- monoclinic aluminium antimonate (P2/c): rev-vdW-DF2 (remark: doubtful: it includes the strain energy of another functional's geometry) formation energy -2.30 eV/atom
- monoclinic NbWS5 (Pm): r2SCAN+rVV10 density 5.32 g/cm³, energy above competing phases 39 meV/atom, cohesive energy 5.27 eV/atom, states at Fermi level 0.07 per eV per atom
- hexagonal yttrium oxide sulfide (P63/mmc): GGA-PBEsol lowest optical phonon at the zone centre (negative if imaginary) 73.83 cm⁻¹, mean lattice thermal conductivity at 300 K 14.83 W/(m K), lattice thermal conductivity across the c axis at 300 K 16.75 W/(m K), lattice thermal conductivity along the c axis at 300 K 11.01 W/(m K), mean lattice thermal conductivity at 300 K with a single isotope of each element 14.90 W/(m K)
- rhombohedral Cd2Zn3SeTe4 (R3m): GGA-PBEsol formation energy -0.42 eV/atom
- tetragonal Ba8Bi4O17 (I4mm): r2SCAN shifted to the HSE06 gap refractive index at long wavelengths 2.16, electronic permittivity 4.65, refractive index at 589 nm 2.38, birefringence at long wavelengths 0.021, birefringence at 589 nm 0.046, onset of direct absorption at 1 per μm 2.31 eV
- orthorhombic W2ZrPd4Ge2Si2 (Immm): PET-OMat-S (machine-learned potential) (remark: without LO-TO splitting) highest zone-center phonon frequency 379 cm-1
- zabuyelite (dilithium carbonate): r2SCANh theoretical band gap 6.92 eV; vs lab value: optical gap 7.5 eV (roughly, between 7.1 and 7.6 eV by the onset's assumed shape, at 295 K, by reflection electron energy loss spectroscopy)
- CeCuPN (P4/nmm): r²SCAN shear modulus 52 GPa, Young's modulus 131 GPa
- monoclinic nickel(II) molybdate (P21/c): r2SCAN+U theoretical least direct gap 3.55 eV; vs lab value: NiMoO4 (C2/m): smallest direct gap 2.99 eV (single crystal, 295 K, optical absorption)
- tetragonal K2TeBr4I2 (I4/m): sX-LDA theoretical widest gap near the Fermi level 2.115 eV, theoretical gap between filled and empty levels 2.115 eV
- LaAlTe2 (Pm): r2SCAN+rVV10 and r2SCAN (remark: signs depend on the cell's orientation) piezoelectric strain coefficient (d11) 12.2 pC/N, piezoelectric strain coefficient (d12) -7.9 pC/N, piezoelectric strain coefficient (d13) -1.2 pC/N, piezoelectric strain coefficient (d15) 0.5 pC/N, piezoelectric strain coefficient (d24) -13.5 pC/N, piezoelectric strain coefficient (d26) -3.1 pC/N
- monoclinic BiCdS2Br (C2/m): r²SCAN shear modulus 20.5 GPa, Young's modulus 52.2 GPa, Poisson ratio 0.28, density 6.08 g/cm³, hydrostatic bulk modulus 37.8 GPa, universal anisotropy index 0.44
- melt-quenched amorphous Al0.41Mg0.27Hf0.18Si0.14O1.52: r2SCAN+rVV10 (remark: a learned potential made the glass) harmonic heat capacity (500 K) 0.684 J/(g K), harmonic heat capacity (600 K) 0.716 J/(g K)
- monoclinic Ce2AlVO6 (P21/c): r2SCAN+U magnetisation 0.41 T
- V2Os3Si2 (R3m): r²SCAN formation energy -0.45 eV/atom
- monoclinic Pt3Si (P21/m): r²SCAN interband ε2 (3 eV) 11, interband ε2 (5 eV) 8.5